DFT results

Within r²SCAN, ScHfCu$_6$ in No. 25 (remark: metallic, and in good metals electrons carry most of the heat) is found to have a bulk over shear modulus of 3.22, a longitudinal sound speed of 4.61 km/s, a transverse sound speed of 2.16 km/s, a mean sound speed of 2.43 km/s, a Debye temperature of 301 K and a minimum lattice thermal conductivity of 0.86 W/(m K).
Holes in the valence band of InPSeS$_3$ in No. 1 was studied in r2SCAN + spin-orbit coupling, where its highest power factor over relaxation time (300 K) equals 9.3 ×10¹⁰ W/(m K² s), its highest power factor over relaxation time (600 K) equals 22 ×10¹⁰ W/(m K² s) and its highest power factor over relaxation time (900 K) equals 31 ×10¹⁰ W/(m K² s).
Within r2SCAN+rVV10, CsNa$_3$Pb$_4$Cl$_{12}$ in No. 204 is found to have a formation energy of -1.70 eV/atom.
Within r²SCAN, Y6Pd5Sn in Cmmm is found to have an interband ε2 (3 eV) of 6.5 and an interband ε2 (5 eV) of 10.
Within r²SCAN, Sr$_4$Al$_5$ in No. 194 is found to have a reflectance (450 nm) of 49 %, a reflectance (550 nm) of 55 %, a reflectance (633 nm) of 55 % and a reflectance (650 nm) of 54 %.
Ca2CuZn6 in P-3m1 was studied in r²SCAN, where its interband ε2 (3 eV) equals 5.1 and its interband ε2 (5 eV) equals 4.2.
Within HSE06, YTiPt6 in P4/mmm (+2.25% shear strain between [110] and [001]) is found to have a density of states within about 0.2 eV of the Fermi level of 0.336 states/eV per atom, an energy relative to the unstrained cell of 2.903 meV/atom and a shear stress of 2.597 GPa.
The point defect Si$_{\mathrm{Mg}}$ in high-temperature clinoenstatite (MgSiO$_3$) in No. 15 (at (0, 0.1, 0.25) on a 4e lattice site) was studied in r2SCAN with HSE06 band edges (remark: further charges may be stable), where its unpaired electrons (charge +2) equals 0.00, its unpaired electrons (charge +1) equals 1 and its unpaired electrons (charge 0) equals 0.00.
Within r²SCAN, the HfMnGe (20-21) surface in No. 189 is found to have a work function of 4.06 eV.
Ta$_2$O$_5$ in No. 65 (+2.4% (010) biaxial strain) was studied in r²SCAN (remark: without LO-TO splitting), where its highest zone-center phonon frequency equals 853 cm-1.
Within r²SCAN, FrGaGe in No. 187 is found to have a field gradient's asymmetry (Ge) of 0.00.
HfRuNiZn in Pmmm was studied in r²SCAN, where its phonon-limited resistivity at 300 K equals 13.2 μΩ cm.
Within MACE-MPA-0 (machine-learned potential), LaPdGe$_2$Si in No. 107 is found to have a shear modulus (Hill average) of 38.13 GPa, a Young's modulus (Hill average) of 100.4 GPa, an elastic constant C11 of 134.8 GPa, an elastic constant C12 of 63.41 GPa, an elastic constant C13 of 69.60 GPa and an elastic constant C33 of 145.0 GPa.
Within r²SCAN, tumchaite (Na$_2$ZrSi$_4$O$_{11}$·2H$_2$O) is found to have a nearest neighbours (H–O) of 0.97 Å, a nearest neighbours (Si–O) of 1.60 Å, a nearest neighbours (Zr–O) of 2.07 Å and a nearest neighbours (Na–O) of 2.35 Å.
Sc$_8$Ni$_2$Al in No. 12 was studied in r²SCAN, where its mean Bader basin volume (Sc) equals 17.3 Å³, its mean Bader basin volume (Ni) equals 28.6 Å³ and its mean Bader basin volume (Al) equals 36.0 Å³.
Within r²SCAN, VW$_2$ in No. 139 is found to have a formation energy of -0.10 eV/atom.
Within r2SCAN+rVV10, orthorhombic silver thiophosphate (100) covered by orthorhombic scandium(III) telluride (001) is found to have a work of separation of 0.542 J/m², a shortest distance across of 2.63 Å and an interface dipole of 0.878 eV.
perovskite ScVO$_3$ (u: 8.0, double counting: following, bands: r2scan, kelvin: 600) was studied in r2SCAN+DMFT at 600 K with U = 8 eV, where its magnetic ions' share of the states at the poorer edge of the gap by DMFT, taken as 0 if there is no gap or a wide band sets it equals 84 %.
Within r2SCAN+U, Ce$_4$MgTi$_3$O$_{12}$ in No. 2 is found to have an electrons per atom (filled shells, O 2p) of 4.9 and a band centre from the valence band top (filled shells, O 2p) of -4.88 eV.
Within r²SCAN, Ca2PtAu in Fm-3m is found to have a permittivity at 633 nm (ε1) of -11 and a permittivity at 633 nm (ε2) of 20.
Within r2SCAN+rVV10, CsGaS2-mC16 in C2/c is found to have a mean Bader charge (Cs) of 0.84 e, a mean Bader charge (Ga) of 1.29 e and a mean Bader charge (S) of -1.06 e.
Within PBEsol, α-Li$_3$N (+2.4% (0001) biaxial strain, out-of-plane dimension fixed) (remark: doubtful) is found to have a static dielectric constant of 11.9. Experimentally, unstrained Li3N (P6/mmm) has a static permittivity of 10.5 (in the basal plane, infrared reflectivity).
GeTa$_3$S$_6$ in No. 193 was studied in r²SCAN, where its mean Bader basin volume (Ge) equals 17.5 Å³, its mean Bader basin volume (Ta) equals 13.1 Å³ and its mean Bader basin volume (S) equals 23.4 Å³.
The (111) surface of Pd5GaAs in P4/mmm was studied in r²SCAN, where its work function equals 4.76 eV.
IrAu2Zn5 in I4/mmm was studied in r²SCAN, where its bulk modulus equals 149 GPa.
Na$_3$MnCr$_3$S$_8$ in No. 166 was studied in HSE06, where its computed band gap equals 0.83 eV.
Within r²SCAN, AgMgRuF$_6$ in No. 163 is found to have a bulk over shear modulus of 3.35, a longitudinal sound speed of 4.15 km/s, a transverse sound speed of 1.92 km/s, a mean sound speed of 2.16 km/s, a Debye temperature of 267 K and a minimum lattice thermal conductivity of 0.76 W/(m K).
Within r²SCAN, RbMnNpO$_6$ in No. 149 is found to have a volume of 16.7 Å³/atom.
Within r²SCAN, Zr$_2$Pd in No. 140 is found to have a quadrupole coupling size (Pd) of 77.0 MHz and a highest NQR line (Pd) of 23.1 MHz.
Within r²SCAN, hcp Au in No. 194 is found to have a daylight through a 10 nm film of 48 %, a width of hyperbolic range of 0.00 eV and a mean interband ε2 from 800 to 2500 nm of 0.36.
Within r2SCAN+rVV10, GdHoH$_2$I$_4$ in No. 187 is found to have a volume of 26.5 Å³/atom.
Within r²SCAN, AgPdSe4 in P2/m is found to have a states at the Fermi level per eV per atom of its element (Ag 4d) of 0.20, a states at the Fermi level per eV per atom of its element (Pd 4d) of 0.44 and a states at the Fermi level per eV per atom of its element (Se 4p) of 0.45.